Task: estimate the r2SCAN result for NbNi2Zn3 (P4/mmm).
Answer: convex hull distance ΔE_hull 62 meV/atom, E_coh 3.55 eV per atom, density of states at the Fermi energy 0.50 per eV per atom, Sommerfeld constant without mass enhancement 7.02 mJ/(mol K²) and crystallographic density Dx 8.66 g cm⁻³

Task: estimate the PBEsol result for SnSi4C5 (I-4m2).
Answer: min. optical phonon freq. at Γ (imag. as negative) 139.6 1/cm, mean coefficient of linear thermal expansion at T = 300 K 2.515 10⁻⁶/K, Grüneisen constant γ at 300 K 0.699, isobaric heat capacity Cp at T = 300 K 148.5 J/(mol K) and entropy at 298.15 K 115.1 J/(mol K)

Task: estimate the PBEsol+DMFT result for 1T-niobium(IV) telluride (NbTe2).
Answer: Sommerfeld coefficient γ 5.526 mJ/(mol K²)
Experimentally, NbTe2 (C2/m) has a Sommerfeld coefficient of 3 mJ/(mol K²).

Task: estimate the r²SCAN, harmonic, at constant volume result for tetragonal lanthanum orthovanadate (LaVO4) (I4₁/amd).
Answer: harmonic heat capacity CV at 298 K (r2SCAN) 112.8 J/(mol K)

Q: What does r2SCAN give for bulk FeSn₂?
A: The relative formation volume is -13.2 %, the ΔHf is 17.88 kJ/mol and the reaction energy for formation from competing phases is 18.0 kJ/mol.

Task: estimate the r2SCAN result for amorphous Co62B26Si12 (remark: a learned potential made the glass).
Answer: vibrational entropy at 300 K 2.68 k_B per atom and zero-point vibrational energy (ZPVE) 56.0 meV/atom

Q: What does r2SCAN give for Pd₆Ag₂Au (Fmmm)?
A: The convex hull distance ΔE_hull is 12 meV/atom, the E_coh is 3.80 eV per atom, the density of states at the Fermi energy is 0.95 per eV per atom, the Sommerfeld constant without mass enhancement is 20.07 mJ/(mol K²), the crystallographic density Dx is 12.38 g cm⁻³ and the ΔHf (incl. SOC) is -0.054 eV per atom.

Q: What does r2SCAN give for Y₃ZrAs₄ (Cmmm)?
A: The convex hull distance ΔE_hull is 16 meV/atom, the E_coh is 5.37 eV per atom, the density of states at the Fermi energy is 0.23 per eV per atom, the Sommerfeld constant without mass enhancement is 4.32 mJ/(mol K²) and the crystallographic density Dx is 5.84 g cm⁻³.

Q: What does r2SCAN give for α-tellurium(IV) oxide (TeO2)?
A: The entropy of lattice vibrations at 50 K is 6.9 J/(mol K), the entropy of lattice vibrations at 100 K is 21.3 J/(mol K), the entropy of lattice vibrations at 200 K is 48.6 J/(mol K), the entropy of lattice vibrations at 298 K is 70.5 J/(mol K), the entropy of lattice vibrations at 600 K is 116.4 J/(mol K) and the entropy of lattice vibrations at 1000 K is 153.0 J/(mol K).
In the lab, TeO2 (P41212) shows a standard entropy of 16.99 cal/(mol K) (298 K).

Task: estimate the r2SCAN result for Sc₃NiPd₂ (P3̄m1).
Answer: convex hull distance ΔE_hull 14 meV/atom, E_coh 4.90 eV per atom, density of states at the Fermi energy 0.62 per eV per atom, Sommerfeld constant without mass enhancement 8.76 mJ/(mol K²) and crystallographic density Dx 6.55 g cm⁻³

Q: What does r2SCAN give for rock-salt TiC (Fm-3m)?
A: The specific heat capacity at 300 K is 0.579 kJ/(kg K) and the electronic part of the specific heat is 0.2 J/(mol K).

Task: estimate the r2SCAN result for ThBC (P4₁22).
Answer: convex hull distance ΔE_hull 0.0 meV/atom, E_coh 7.16 eV per atom, density of states at the Fermi energy 0.33 per eV per atom, Sommerfeld constant without mass enhancement 2.31 mJ/(mol K²), crystallographic density Dx 9.29 g cm⁻³ and ΔHf (incl. SOC) -0.581 eV per atom
In the lab, ThBC (P4122) shows a density of 9.47 g/cm³ (from unit cell).

Q: What does r2SCAN give for NiTiS₂ (Pnma)?
A: The convex hull distance ΔE_hull is 0.0 meV/atom, the E_coh is 5.00 eV per atom, the density of states at the Fermi energy is 0.04 per eV per atom, the Sommerfeld constant without mass enhancement is 0.36 mJ/(mol K²) and the crystallographic density Dx is 4.64 g cm⁻³.

Q: What does PBEsol+DMFT give for SrNi₂As₂ (I4/mmm) (+1.5% biaxial strain parallel to (100))?
A: The Sommerfeld coefficient γ is 7.210 mJ/(mol K²).
Experiment gives SrNi2As2 (I4/mmm) a Sommerfeld coefficient of 8.7 mJ/(mol K²) (from 0.7 to 3 K, from the heat capacity, on a single crystal).

Q: What does r2SCAN give for Sr₃Ga₃Ge₂TaO₁₄ (P321)?
A: The entropy of lattice vibrations at 50 K is 39 J/(mol K), the entropy of lattice vibrations at 100 K is 138 J/(mol K), the entropy of lattice vibrations at 200 K is 329 J/(mol K), the entropy of lattice vibrations at 298 K is 488 J/(mol K), the entropy of lattice vibrations at 600 K is 828 J/(mol K) and the entropy of lattice vibrations at 1000 K is 1106 J/(mol K).

Q: What does r2SCAN give for Sc3ZrCo8 (R3m)?
A: The convex hull distance ΔE_hull is 7 meV/atom, the E_coh is 4.89 eV per atom, the density of states at the Fermi energy is 0.96 per eV per atom, the Sommerfeld constant without mass enhancement is 27.1 mJ/(mol K²) and the crystallographic density Dx is 7.05 g cm⁻³.

Task: estimate the r2SCAN result for Ti3TaIn2 (P-3m1).
Answer: convex hull distance ΔE_hull 19 meV/atom, E_coh 4.66 eV per atom, density of states at the Fermi energy 0.71 per eV per atom, Sommerfeld constant without mass enhancement 10.08 mJ/(mol K²), crystallographic density Dx 8.38 g cm⁻³ and ΔHf (incl. SOC) -0.191 eV per atom

Q: What does r²SCAN+rVV10 give for BaAg2SnTeS3 (P1)?
A: The entropy of lattice vibrations at 50 K is 76.8 J/(mol K), the entropy of lattice vibrations at 100 K is 159.2 J/(mol K), the entropy of lattice vibrations at 200 K is 272.0 J/(mol K), the entropy of lattice vibrations at 298 K is 345.6 J/(mol K), the entropy of lattice vibrations at 600 K is 480.8 J/(mol K) and the entropy of lattice vibrations at 1000 K is 582.4 J/(mol K).

Q: What does r2SCAN give for Mg₂Ir₂Si (P4/mbm)?
A: The convex hull distance ΔE_hull is 39 meV/atom, the E_coh is 5.07 eV per atom, the density of states at the Fermi energy is 0.44 per eV per atom, the Sommerfeld constant without mass enhancement is 5.15 mJ/(mol K²), the crystallographic density Dx is 9.44 g cm⁻³ and the ΔHf (incl. SOC) is -0.573 eV per atom.

Q: What does r2SCAN give for bulk AuAl?
A: The relative formation volume is 2.63 %, the ΔHf is -78.0 kJ/mol, the reaction energy for formation from competing phases is -0.76 kJ/mol, the Young's modulus is 90.2 GPa, the B0 is 113 GPa and the rigidity modulus is 33 GPa.

Task: estimate the PBEsol+DMFT result for the (10-10) surface of Rh5Co (P-3m1) (4.6 Å film).
Answer: Sommerfeld coefficient γ 73.20 mJ/(mol K²)

Task: estimate the PBEsol+DMFT result for Sc2FeAl4Ge2 (I4/mmm).
Answer: Sommerfeld coefficient γ 10.458 mJ/(mol K²)

Q: What does r2SCAN give for SrTiSi₃O₉ (P6̄c2)?
A: The constant-volume heat capacity at 50 K is 34 J/(mol K), the constant-volume heat capacity at 100 K is 88 J/(mol K), the constant-volume heat capacity at 200 K is 174 J/(mol K), the constant-volume heat capacity at 298 K is 228 J/(mol K), the constant-volume heat capacity at 600 K is 304 J/(mol K) and the constant-volume heat capacity at 1000 K is 330 J/(mol K).

Q: What does PBEsol+DMFT give for ZrCoCu4 (F-43m)?
A: The Sommerfeld coefficient γ is 19.902 mJ/(mol K²).